Calculated properties

Task: estimate the HSE06 hybrid DFT result for an As substitutional on O (4-fold site) in Zn$_3$V$_2$O$_8$ (Cmce) (substitution level 1/16).
Answer: calculated widest gap near the Fermi level 1.099 eV, calculated gap between filled and empty levels 0.135 eV, net spin moment of the cell 1 μB and largest spin moment on one atom 0.351 μB
Measurements on undoped Zn3V2O8 (Cmce) find a band gap of 2.96 eV (powder, UV-vis absorption edge with integrating sphere).

Task: estimate the HSE06+D3(BJ) result for Sb$_2$SeTe$_2$ (P$\bar{1}$).
Answer: calculated widest gap near the Fermi level 0.218 eV and calculated gap between filled and empty levels 0.218 eV
Experiment gives Sb2SeTe2 (alloy, R-3m) a band gap of 0.24 eV (300 K, infrared transmission).

Task: estimate the MN15 result for a Hf substitutional on vanadium in VAl$_2$B$_2$O$_7$ (R32) (substitution level 1/4).
Answer: calculated widest gap near the Fermi level 2.502 eV, net spin moment of the cell 11 μB and largest spin moment on one atom 2.619 μB

Q: What does mTASK give for Ag$_4$Br$_3$I (I$\bar{4}$2m)?
A: The calculated widest gap near the Fermi level is 3.006 eV and the calculated gap between filled and empty levels is 3.006 eV.
As measured, AgBr0.75I0.25 (alloy, Fm-3m) has a band gap of 2.45 eV (4.2 K, analysis of the indirect optical absorption edge).

Q: What does r²SCAN0 give for hexagonal WSi$_2$ (P6$_2$22)?
A: The calculated widest gap near the Fermi level is 1.217 eV and the calculated gap between filled and empty levels is 1.217 eV.
In experiments on WSi2 (hexagonal, P6222), the band gap is 0.4 eV (film, from temperature dependence of resistivity, resistivity versus temperature).

Q: What does DFT-LDA give for neutral antisite Si on the Ge sublattice in GeSiO$_4$ (Pc) (simulation box of 24 atoms)?
A: The calculated widest gap near the Fermi level is 4.571 eV and the calculated gap between filled and empty levels is 4.571 eV.

Task: estimate the optB88-vdW result for SnGeSi$_2$O$_8$ (P2).
Answer: calculated widest gap near the Fermi level 3.175 eV and calculated gap between filled and empty levels 3.175 eV

Q: What does HISS give for neutral antisite P on the Al sublattice (next to 1 As and 3 P) in Ga$_3$Al$_3$P$_5$As (P2) (simulation box of 24 atoms) (remark: doubtful)?
A: The calculated widest gap near the Fermi level is 1.064 eV and the net spin moment of the cell is 0.000 μB.

Task: estimate the r2SCAN meta-GGA result for BaPbZr2O6 (Cm).
Answer: calculated widest gap near the Fermi level 3.951 eV and calculated gap between filled and empty levels 3.951 eV

Task: estimate the TASK result for ScAgP$_2$O$_7$ (C2).
Answer: calculated widest gap near the Fermi level 4.066 eV and calculated gap between filled and empty levels 4.066 eV

Q: What does DFT (PBEsol) give for an Al substitutional on Cd in CdHg$_2$SeTe$_2$ (C2) (substitution level 1/4)?
A: The calculated widest gap near the Fermi level is 0.212 eV and the calculated gap between filled and empty levels is 0.000 eV.

Task: estimate the vdW-DF-cx result for a neutral Al-site vacancy (site 3 of 5) in Ga$_3$Al$_5$PAs$_7$ (Pm) (simulation box of 32 atoms).
Answer: calculated widest gap near the Fermi level 1.225 eV and calculated gap between filled and empty levels 0.000 eV

Task: estimate the DD-r²SCANH result for GaAl$_4$BN$_6$ (P3).
Answer: calculated widest gap near the Fermi level 6.229 eV and calculated gap between filled and empty levels 6.229 eV

Task: estimate the TPSSh result for a neutral S-site vacancy (site 3 of 4) in Cd$_4$ZnS$_4$Se (Cm) (simulation box of 30 atoms).
Answer: calculated widest gap near the Fermi level 1.912 eV and calculated gap between filled and empty levels 1.912 eV

Task: estimate the HSE06 hybrid DFT result for a sheet of PdCl2.
Answer: calculated widest gap near the Fermi level 2.579 eV and calculated gap between filled and empty levels 2.579 eV

Q: What does HSE06 hybrid DFT give for a Sc substitutional on Sr in cubic perovskite SrSiO$_3$ (substitution level 1/8) (remark: doubtful: the moment doesn't fit the electron count, so bands are partly filled on this k-mesh)?
A: The calculated widest gap near the Fermi level is 4.609 eV, the calculated gap between filled and empty levels is 0.000 eV, the net spin moment of the cell is 0.750 μB and the largest spin moment on one atom is 0.627 μB.

Task: estimate the mBJ result for Ga4P3As (Pm).
Answer: calculated widest gap near the Fermi level 2.178 eV and calculated gap between filled and empty levels 2.178 eV
In the lab, GaP0.75As0.25 (alloy, F-43m) shows a band gap of 2.12 eV (300 K, indirect, single-crystal epitaxial film, optical measurement).

Task: estimate the HSE06 hybrid DFT result for Ga$_7$N$_3$As$_4$ (R3).
Answer: calculated widest gap near the Fermi level 1.312 eV and calculated gap between filled and empty levels 1.312 eV

Task: estimate the DD-RSH-CAM result for a neutral Si-site vacancy in Mg$_2$GeSiO$_6$ (P2$_1$/c) (simulation box of 40 atoms) (remark: doubtful).
Answer: calculated widest gap near the Fermi level 3.614 eV

Task: estimate the r²SCAN+D3(BJ)-ATM result for a neutral interstitial Li atom in elpasolite Rb$_2$NaInF$_6$ (simulation box of 30 atoms) (remark: doubtful: a missing or small moment may come from starting with too little spin, or none).
Answer: calculated widest gap near the Fermi level 5.354 eV and calculated gap between filled and empty levels 0.000 eV

Task: estimate the HSE06+D3 result for a Te substitutional on S (site 1 of 4) in SbS$_2$ (C2/m) (Te doping level: 6.25%) (remark: doubtful: the cells may differ in a second way, such as a distortion that only some of them made, so their differences needn't come from the stated change).
Answer: calculated widest gap near the Fermi level 1.847 eV and calculated gap between filled and empty levels 1.847 eV

Q: What does r2SCAN meta-GGA give for a neutral O-site vacancy (4-fold site) in KLaTi$_2$O$_6$ (C2/m) (simulation box of 30 atoms)?
A: The calculated widest gap near the Fermi level is 2.906 eV and the calculated gap between filled and empty levels is 0.890 eV.

Q: What does HSEsol give for a neutral In vacancy in YScInN3 (Imm2) (30-atom cell) (remark: doubtful: the moment doesn't fit the electron count, so bands are partly filled on this k-mesh)?
A: The calculated widest gap near the Fermi level is 1.658 eV, the calculated gap between filled and empty levels is 0.000 eV, the net spin moment of the cell is 2.011 μB and the largest spin moment on one atom is 0.394 μB.

Task: estimate the optB88-vdW result for PdTe$_2$O$_5$ (C2/c).
Answer: calculated widest gap near the Fermi level 0.891 eV and calculated gap between filled and empty levels 0.891 eV